First-principles data

With HSE06, we obtain for Cs₂Ag₂ZrTe₄ in C222, orthorhombic a total magnetic moment per atom of 0.00 μB/atom.

Calculations on alpha-calcium fluoride (at a pressure of 4 GPa) with PBEsol yield a minimum optical phonon frequency ω_min at the Γ point (imaginary modes negative) of 282.2 cm^-1, an orientation-averaged phonon thermal conductivity at 300 K of 13.61 W/m-K and an orientation-averaged phonon thermal conductivity at 300 K for isotopically pure material of 13.70 W/m-K. As measured, CaF2 (Fm-3m) at ambient pressure has a thermal conductivity of 10 W/(m K) (295 K).

Calculations on ThBe₂Ge₂ in I4/mmm, tetragonal with PBEsol yield a total magnetic moment per atom of 0.00 μB/atom.

Calculations on YGaAlN₃ in Cm, monoclinic with PBE yield an a of 5.856 Å, a lattice parameter b of 10.25 Å, a cell length c of 5.228 Å and a cell angle beta (conventional cell) of 90.09 deg.

With HSE06, we obtain for Cu₂BrCl in P-4m2, tetragonal a calculated minimum direct band gap of 2.32 eV.

With PBE, we obtain for rock-salt SrS in Fm-3m (+1.5% shear strain between [001] and [110]) (remark: doubtful) an electron effective mass of 0.40 m_e.

Calculations on trigonal lithium hexafluorozirconate with r2SCAN yield an optical permittivity ε_opt of 2.27, a minimum optical vibrational frequency of 165 cm^-1, a highest Γ-point phonon frequency including LO–TO splitting of 634 cm^-1, a maximum refractive index n over all polarization directions of 1.51 and a largest principal Born effective charge of Zr of 4.60 e.

Calculations on Th2O3Te in P4/nmm (temperature: 300) with Boltzmann equation in PET-MAD (on a structure that the potential relaxed and DFT didn't) yield a MFP below which phonons contribute 50% of κ_lat at 300 K (ML potential, BTE) of 22.6 nm.

Calculations on cesium silver bismuth chloride double perovskite in Fm-3m, cubic (at a pressure of 4 GPa) with MS2 yield a hole effective mass (harmonic mean over directions) of 0.355 m_e.

With PBEsol, we obtain for spinel hafnium(IV) nitride an a of 9.004 Å, a volumetric mass density of 10.76 g/cc and an average nearest-neighbor distance of 2.103 Å. Experimentally, Hf3N4 (cubic (c-Hf3N4), I-43d) has a density of 13.06 g/cm³.

With MACE-MPA-0 (machine-learned potential), we obtain for CdPbO₃ in R-3c, rhombohedral a minimum optical phonon frequency ω_min at the Γ point (imaginary modes negative) of -162.4 cm^-1.

With r2SCAN, we obtain for SeI₂Br in Imm2, orthorhombic (wavelength: 633, thickness: 10) a lowest plasma energy Ep over electric-field directions of 0.23 eV, an ωp,mid/ωp,max (principal values) of 0.06, a width of the transparency window above the lowest plasmon of 0.00 eV, an optical reflectivity at a wavelength of 633 nm of 34 %, a plasmonic figure of merit −ε′/ε″ at 633 nm of 0.00 and a lightness in CIE L*a*b* colour space of 63.